{"compound": "C6H11N7O4", "space_group": "P-1", "method": "r²SCAN+rVV10", "B/G": 2.56, "longitudinal wave velocity [km s⁻¹]": 4.83, "shear sound velocity [km s⁻¹]": 2.45, "average speed of sound [km s⁻¹]": 2.74, "Debye temperature [K]": 403, "κph,min [W/(m·K)]": 1.3}
{"compound": "Y2NiCoO6", "space_group": "R-3", "method": "r²SCAN+U", "opposite-spin valence band edge below the VBM [eV]": 0.74, "opposite-spin CBM relative to the overall CBM [eV]": 0.47}
{"compound": "barium strontium oxide (BaSrO2)", "space_group": "R-3m", "system": "missing O atom", "method": "r²SCAN with HSE06 band edges", "remark": "further charges may be stable", "double donor level (+2/+1) above Ev [eV]": 2.60, "double donor level (+2/+1) below Ec [eV]": 1.40}
{"compound": "Cl1 N1 Pa1", "space_group": "Pmmn", "method": "r²SCAN+rVV10", "μ0M [T]": 0.17}
{"compound": "barium lutetium oxide (Ba3Lu4O9)", "space_group": "R3", "system": "+1.5% [1-100] uniaxial strain, lateral dimensions fixed", "method": "DFT (r2SCAN)", "minimum optical phonon frequency ω_min at the Γ point (imaginary modes negative) [cm-1]": 33.37, "⟨ε∞⟩": 3.994, "orientationally averaged refractive index in the long-wavelength limit": 1.998}
{"compound": "Sr2Ag3In4Ga intermetallic", "space_group": "P-4m2", "method": "DFT (r2SCAN)", "reflectance dip wavelength [nm]": 440, "reflectance at the dip [%]": 51}
{"compound": "Li4 Mn1 Ni3 O16 P4", "space_group": "Pm", "method": "r²SCAN+U", "ΔE_hull [meV per atom]": 4, "theoretical density [g/cc]": 3.77}
{"compound": "tantalum nitride (TaN)", "space_group": "I41md", "system": "temperature: 300 K", "experimental value": "TaN (P-6m2): thermal conductivity 928 W/(m K) (along c, the total, of which electrons carry little, at room temperature, by time-domain thermoreflectance, on a single crystal); TaN (ε, hexagonal, P-62m): thermal conductivity 8.31 W/(m K)", "method": "DFT (r2SCAN)", "phononic part of the thermal conductivity for heat flow along the crystallographic a axis [W/(m·K)]": 700, "lattice thermal conductivity along [010] [W/(m·K)]": 700, "κL along c [W/(m·K)]": 280}
{"compound": "yttrium palladium phosphide (Y2Pd4P3)", "space_group": "I-4m2", "method": "DFT (r2SCAN)", "resistivity temperature coefficient α at 300 K [% per K]": 0.35, "77 K resistivity [μΩ·cm]": 14, "8 nm wire resistivity at 300 K along the best of three axes [μΩ·cm]": 69, "current-weighted carrier mean free path ℓ (300 K) [nm]": 6.6, "Drude relaxation time at 300 K [fs]": 8.7, "Wiedemann–Franz electronic thermal conductivity at 300 K [W/(m·K)]": 11}
{"compound": "amorphous Hf59Nb26Ge15 oxide", "method": "r²SCAN with HSE06's shift", "remark": "a learned potential made the glass", "computed Tauc gap [eV]": 4.39, "real part of the refractive index at 633 nm": 2.091}
{"compound": "Mg2Al5 intermetallic", "space_group": "C2/c", "method": "DFT (r2SCAN)", "reflectivity at 450 nm [%]": 91, "reflectivity at 550 nm [%]": 91, "reflectivity at 633 nm [%]": 90, "reflectivity at 650 nm [%]": 90}
{"compound": "Rh3PdIn4 intermetallic", "space_group": "R-3m", "method": "DFT (r2SCAN)", "width of the hyperbolic frequency range [eV]": 0.00, "interband ε2 averaged over 800–2500 nm": 22}